Simulation summary

We ran r²SCAN on Sr4NF5 in Immm (at 300 K) and found that its lattice thermal conductivity within one 100 nm grain (a) is 3.9 W/(m K), its lattice thermal conductivity within one 100 nm grain (b) is 2.0 W/(m K) and its lattice thermal conductivity within one 100 nm grain (c) is 1.6 W/(m K).
We ran r²SCAN on MAB phase Mn2AlB2 in Cmmm and found that its resistivity times mean free path along worst axis is 16.1 ×10⁻¹⁶ Ω m².
When mobile electrons in zinc blende gallium(III) antimonide in F-43m is calculated with r2SCAN + SOC (remark: The undoped crystal's own electrons and holes change the coefficient by 10 μV/K or more up to 10¹⁸ per cm³ at 600 K and up to 10¹⁹ at 900 K, and the second set's often at heavier doping and lower temperature too. Those values hang on the gap, and on giving electrons and holes the same relaxation time. r2SCAN usually makes a gap too narrow. HSE06 gives these bands a gap of 0.66 eV), the highest power factor over relaxation time (300 K) is 13 ×10¹⁰ W/(m K² s), the highest power factor over relaxation time (600 K) is 41 ×10¹⁰ W/(m K² s) and the highest power factor over relaxation time (900 K) is 91 ×10¹⁰ W/(m K² s).
We ran HSE on C3 Nb1 Ta3 W2 in P3m1 and found that its density of states within about 0.2 eV of the Fermi level is 0.263 states/eV per atom.
We ran r²SCAN on Ba1 Ir3 Sn2 in P6/mmm and found that its electrons per atom (filled shells, Sn 5p) is 2.8 and its band centre from the Fermi level (filled shells, Sn 5p) is -3.93 eV.
When the O vacancy (V_O) in BaY2O4 (barium yttrium oxide) in Pnma (crystallographic site 4c, frac. coords. [0.07, 0.25, 0.57]) is calculated with DD-RSH-CAM (remark: further charges may be stable), the transition level above valence band (+2/+1) is 3.96 eV, the transition level below conduction band (+2/+1) is 2.21 eV, the transition level above valence band (+1/0) is 5.16 eV and the transition level below conduction band (+1/0) is 1.01 eV.
We ran r²SCAN on In1 Nb6 Sn1 in Pm-3 (remark: metallic, and in good metals electrons carry most of the heat) and found that its bulk over shear modulus is 9.89, its longitudinal sound speed is 4.64 km/s, its transverse sound speed is 1.38 km/s, its mean sound speed is 1.58 km/s, its Debye temperature is 177 K and its minimum lattice thermal conductivity is 0.59 W/(m K).
We ran r²SCAN on Ge1 Nd1 Ti1 in P4/nmm and found that its electrons per atom (filled shells, Ge 4p) is 3.2 and its band centre from the Fermi level (filled shells, Ge 4p) is -2.16 eV.
We ran r2SCAN+U on Al1 O3 V1 in Pnma and found that its net magnetic moment is 0.40 μB/atom.
When Ag3 In1 Zn1 in P-1 is calculated with r²SCAN, the states at the Fermi level is 0.22 per eV per atom.
We ran r²SCAN on Ta3 W1(110) surface in Cmmm (terminated by half a layer of TaW over 2 Ta) and found that its tensile surface stress averaged over directions is 3.2 N/m.
We ran HSE06+BSE on Al1 B1 N2 in Pmc2_1 (-1.2% (100) biaxial strain) and found that its refractive index at 589 nm with excitons is 2.264.
When H7 Ir1 Mg2 in R-3m is calculated with r²SCAN, the bulk over shear modulus is 1.93, the longitudinal sound speed is 4.45 km/s, the transverse sound speed is 2.47 km/s, the mean sound speed is 2.75 km/s, the Debye temperature is 378 K and the minimum lattice thermal conductivity is 1.1 W/(m K).
When Ag2 Al1 La1 Mg1 in I-4m2 is calculated with r²SCAN, the resistivity times mean free path along worst axis is 18.2 ×10⁻¹⁶ Ω m².
We ran r²SCAN on Be6 C4 Si1 in P-4m2 and found that its formation energy is -0.19 eV/atom.
We ran r²SCAN on In1 Ni2 Pd1 Sc4 in R-3m and found that its absorption of a small sphere in water (400 to 700 nm) is 19 μm²/μm³ and its absorption of a small sphere in water (700 to 1350 nm) is 11 μm²/μm³.
When the neutral Al vacancy (V_Al) (site 5 of 5) in Al5 Cu1 Ti4 in P3m1 (40-atom simulation cell) is calculated with r²SCAN, the mean outward shift of the defect site's first shell of neighbours is 0.022 Å and the largest shift of a host atom is 0.068 Å.
We ran r²SCAN on Be1 Se3 Te2 Zn4 in Imm2 (-1.5% strain along the [010] axis, no transverse cell relaxation) and found that its lowest optical phonon at the zone centre (negative if imaginary) is 46.89 cm⁻¹, its mean electronic relative permittivity is 6.851 and its long-wavelength refractive index (mean over directions) is 2.617.
When a configurationally random alloy of Zr0.513Ti0.487S2 in P-3m1 is calculated with HSE, the gaps to the conduction edge at other points (near k = (0, 0.35, 0.33)) is 1.35 eV.
We ran GGA-PBEsol on the neutral Y vacancy (V_Y) in Ga1 In1 La1 Y1 in P4mm (32-atom simulation cell) and found that its density of states within about 0.4 eV of the Fermi level is 0.673 states/eV per atom.
When Cs1 Li1 Se1 in P-6m2 (keeping the CsLiS lattice) is calculated with HSE, the calculated smallest direct gap is 3.125 eV.
We ran QSGW with the vertex on Cs2 Hg3 S4 in Ibam (structure relaxed with r2SCAN+rVV10) and found that its calculated band gap is 3.56 eV. Measurements on Cs2 Hg3 S4 (Ibam) find an optical gap of 2.8 eV (roughly, at an unstated temperature).
We ran r2SCAN, of the electrons alone, at long wavelengths on Cu2 S2 Se2 Si1 Zn1 in Pmn2_1 and found that its birefringence is 0.164 and its refractive index is 2.709.
When ZnSnF6 (zinc hexafluorostannate) in R-3 (temp. 600 K) is calculated with r²SCAN, the lattice thermal conductivity (a) is 2.3 W/(m K), the lattice thermal conductivity (b) is 2.3 W/(m K) and the lattice thermal conductivity (c) is 3.2 W/(m K).